Calculated properties

Ta$_{2}$P$_{5}$ (space group #62) | DFT-r2SCAN | volume-normalised absorption cross-section of a small spherical particle in water over 400–700 nm 7.8 μm²/μm³ | volume-normalised absorption cross-section of a small spherical particle in water over 700–1350 nm 4.2 μm²/μm³
Mg$_{3}$BN$_{3}$ (space group #123) | DFT-r2SCAN | bulk modulus K 124 GPa
CdZnSe$_{2}$ (space group #160), conduction electrons | HSE06 + SOC | Seebeck coefficient at 900 K and a carrier concentration of 1e+18 cm⁻³ -375 uV/K | Seebeck coefficient at 900 K and a carrier concentration of 1e+19 cm⁻³ -189 uV/K | Seebeck coefficient at 900 K and a carrier concentration of 1e+20 cm⁻³ -64 uV/K
ScZr2Ir3 (space group P-3m1) | DFT-r2SCAN | average Bader volume of Sc 9.8 Å³ | average Bader volume of Zr 12.5 Å³ | average Bader volume of Ir 23.5 Å³
α-Pt$_{2}$Si | DFT-r2SCAN | phonon contribution to the basal-plane electrical resistivity at room temperature 4.696 μΩ-cm | phonon-limited resistivity along the c axis at room temperature 3.424 μΩ-cm | electron-phonon coupling constant λ 0.265 | electron MFP at room temperature 35.84 nm [expt.: Pt2Si (I4/mmm): resistivity = 35.2 μΩ cm (film, 295 K, four-point probe)]
TiV2Mn (space group Fm-3m), on the lattice of TiV2Mo | DFT-PBEsol | net spin moment 0.06 Bohr magnetons per atom
cubic Pb$_{2}$ScTaO$_{6}$ (space group #225) | r2SCAN shifted to the HSE06 gap | absorption threshold for vertical transitions at α = 10 μm⁻¹ 4.40 eV | direct optical absorption coefficient α at λ = 589 nm 0.00 per μm | photovoltaic efficiency limit of a 0.5 μm film from direct optical transitions 0.6 %
C$_{6}$H$_{8}$O$_{4}$ (space group #1), pressure: 4 GPa | r2SCAN+D4 (remark: doubtful) | CBM effective mass 2.37 m_0
Nb$_{2}$MoRu (space group #123) | DFT-r2SCAN | plasma frequency ω$_{p}$ 5.43 eV | rms electron group velocity at E$_{F}$ 7.37 ×10⁵ m/s | product of resistivity and mean free path 12.7 ×10⁻¹⁶ Ω m² | lowest plasma frequency ω$_{p}$ 5.24 eV | largest intraband plasma frequency 5.52 eV | resistivity–mean free path product along the best axis 12.3 ×10⁻¹⁶ Ω m²
AuS2Br2 (space group P-1) | r2SCAN+rVV10 shifted to the HSE06 gap | calculated E$_{onset}$ − E$_{g}$ 0.08 eV | absorption threshold for vertical transitions at α = 10 μm⁻¹ 1.43 eV | direct optical absorption coefficient α at λ = 589 nm 21 per μm | photovoltaic efficiency limit of a 0.5 μm film from direct optical transitions 30.7 %
SbTe$_{3}$ (space group #47) | r2SCAN+rVV10 | occupation n_5s per Sb atom 1.8 | centre of gravity of the occupied Sb 5s states with respect to the Fermi energy -9.23 eV | occupation n_5p per Sb atom 3.0 | centre of gravity of the occupied Sb 5p states with respect to the Fermi energy -3.55 eV | occupation n_5s per Te atom 1.9 | centre of gravity of the occupied Te 5s states with respect to the Fermi energy -11.45 eV
CaGaO(BO$_{3}$) (space group #37), B-site Be, in the growth limit that most favours this defect | r2SCAN with HSE06 band edges | defect formation energy at the valence band maximum (q = +2) 0.41 eV | defect formation energy at the valence band maximum (q = +1) 1.24 eV | defect formation energy at the valence band maximum (q = 0) 2.68 eV | defect formation energy at the valence band maximum (q = -1) 4.35 eV